{"compound": "BN", "space_group": "P-6m2, hexagonal", "system": "sheet, 2 layers", "method": "rev-vdW-DF2", "cleavage energy [J/m2]": 0.38}
{"compound": "AgAlP₂Se₆", "space_group": "P-31c, trigonal", "method": "r²SCAN+rVV10", "volume [Å³/atom]": 23.5}
{"compound": "Sn4S5Se3", "space_group": "Pm", "method": "optB88-vdW", "theoretical smallest direct gap [eV]": 0.732, "expt.": "SnS1.25Se0.75 (alloy, P-3m1): optical gap = 1.71 eV (300 K, piezoreflectance)"}
{"compound": "cubic MgZrF₆", "method": "r²SCAN+rVV10", "theoretical band gap [eV]": 7.61}
{"compound": "CaTeO3", "space_group": "P21/c", "method": "r²SCAN+rVV10", "largest Brillouin figure n⁷p²/ρv [10⁻⁹ m² s/kg]": 652.2, "change of the mean refractive index with pressure [10⁻³ per GPa]": 29.11, "largest stress-optic coefficient [per TPa]": 10.7, "largest acousto-optic figure of merit for longitudinal sound [10⁻¹⁵ s³/kg]": 45.2}
{"compound": "Bi₂Sb₂Si₂Se₃", "space_group": "P-3m1, trigonal", "method": "r²SCAN+D4", "energy of formation [eV/atom]": -0.18}
{"compound": "TiAgAl2", "space_group": "P-6m2", "method": "r2SCAN meta-GGA", "remark": "without LO-TO splitting", "top optical phonon [cm-1]": 334}
{"compound": "Cs₂AuSb", "space_group": "Fm-3m, cubic", "method": "DFT (PBE)", "volume [Å³/atom]": 46.7}